Formula	Symmetry	Theory	Remark	Result	experiment
dirubidium tetrachlorochromate (Rb$_2$CrCl$_4$)	I4/mmm, tetragonal	DFT (r2SCAN)	-	maximum atomic magnetic moment μ$_{max}$ 3.50 μB; magnetic polarization J 0.23 T; energy of the lowest non-ferromagnetic order relative to the ferromagnetic state 0.0 meV per magnetic atom	ordered moment 3.8 μB (K2NiF4 type, for Cr, 4.3 K, neutron scattering); Rb2CrCl4 (phase not stated): saturation magnetisation 0.227 T
NaCuNiF6	R-3	r2SCAN+rVV10	-	maximum atomic magnetic moment μ$_{max}$ 1.42 μB; magnetic polarization J 0.00 T	-
Cu2BeO3	I-4m2	hybrid DFT (HSE06)	-	maximum atomic magnetic moment μ$_{max}$ 0.70 μB; magnetic polarization J 0.00 T; energy of the lowest non-ferromagnetic order relative to the ferromagnetic state -10 meV per magnetic atom	-
NaGd3As2S2	R-3m	r2SCAN+rVV10	the magnetic order is undecided	maximum atomic magnetic moment μ$_{max}$ 7.03 μB; magnetic polarization J 0.00 T; energy of the lowest non-ferromagnetic order relative to the ferromagnetic state -3 meV per magnetic atom	-
CsMnScSe3	Cmcm	r2SCAN+rVV10	-	maximum atomic magnetic moment μ$_{max}$ 4.05 μB; magnetic polarization J 0.00 T; energy of the lowest non-ferromagnetic order relative to the ferromagnetic state -98.8 meV per magnetic atom	-
LiFe$_2$NbO$_6$	R$\bar{3}$, rhombohedral	r2SCAN+U	-	maximum atomic magnetic moment μ$_{max}$ 3.90 μB; magnetic polarization J 0.00 T; energy of the lowest non-ferromagnetic order relative to the ferromagnetic state -23.2 meV per magnetic atom	-
U2Co3Si5	Ibam	DFT (r2SCAN)	-	maximum atomic magnetic moment μ$_{max}$ 1.82 μB; magnetic polarization J 0.00 T; modulus of the electron spin polarization P(E$_F$) 0.0 %; energy of the lowest non-ferromagnetic order relative to the ferromagnetic state -19 meV per magnetic atom	-
C15 ZrV2	Fd-3m	DFT (r2SCAN)	-	maximum atomic magnetic moment μ$_{max}$ 1.18 μB; magnetic polarization J 0.00 T; modulus of the electron spin polarization P(E$_F$) 0.0 %; energy of the lowest non-ferromagnetic order relative to the ferromagnetic state -35 meV per magnetic atom	-
TlFeBr$_3$	Immm, orthorhombic	DFT (r2SCAN)	-	maximum atomic magnetic moment μ$_{max}$ 3.54 μB; magnetic polarization J 0.00 T; energy of the lowest non-ferromagnetic order relative to the ferromagnetic state -18.4 meV per magnetic atom	-
Zr7Zn2Te2	C2/m	DFT (r2SCAN)	-	maximum atomic magnetic moment μ$_{max}$ 0.19 μB; magnetic polarization J 0.00 T; modulus of the electron spin polarization P(E$_F$) 0.0 %; energy of the lowest non-ferromagnetic order relative to the ferromagnetic state -1 meV per magnetic atom	-
MnHfO$_4$	P2/c, monoclinic	r2SCAN+U	-	maximum atomic magnetic moment μ$_{max}$ 2.54 μB; magnetic polarization J 0.00 T; energy of the lowest non-ferromagnetic order relative to the ferromagnetic state -22 meV per magnetic atom	-
CsFeO$_2$	I$\bar{4}$2d, tetragonal	DFT (r2SCAN)	-	maximum atomic magnetic moment μ$_{max}$ 3.48 μB; magnetic polarization J 0.00 T; energy of the lowest non-ferromagnetic order relative to the ferromagnetic state -488 meV per magnetic atom	CsFeO2 (Pbca): ordered moment 3.9 μB (for Fe, neutron powder diffraction)
Mn9O8Cl2	P1	DFT (r2SCAN)	-	maximum atomic magnetic moment μ$_{max}$ 4.04 μB; magnetic polarization J 0.22 T; energy of the lowest non-ferromagnetic order relative to the ferromagnetic state -204 meV per magnetic atom	-
V$_2$FeB$_2$	P4/mbm, tetragonal	DFT (r2SCAN)	-	maximum atomic magnetic moment μ$_{max}$ 2.12 μB; magnetic polarization J 0.00 T; modulus of the electron spin polarization P(E$_F$) 0.0 %; energy of the lowest non-ferromagnetic order relative to the ferromagnetic state -44 meV per magnetic atom	-
full-Heusler Co$_2$MnAl	-	DFT (PBE)	-	maximum atomic magnetic moment μ$_{max}$ 2.60 μB; magnetic polarization J 1.01 T; modulus of the electron spin polarization P(E$_F$) 82 %; energy of the lowest non-ferromagnetic order relative to the ferromagnetic state 84 meV per magnetic atom	saturation magnetisation 0.988 T (bulk)
manganese(IV) oxide (MnO$_2$)	Pa$\bar{3}$, cubic	r2SCAN+U	-	maximum atomic magnetic moment μ$_{max}$ 2.63 μB; magnetic polarization J 0.00 T; energy of the lowest non-ferromagnetic order relative to the ferromagnetic state -26 meV per magnetic atom	MnO2 (rutile, P42/mnm): ordered moment 2.34 μB (for Mn, neutron scattering)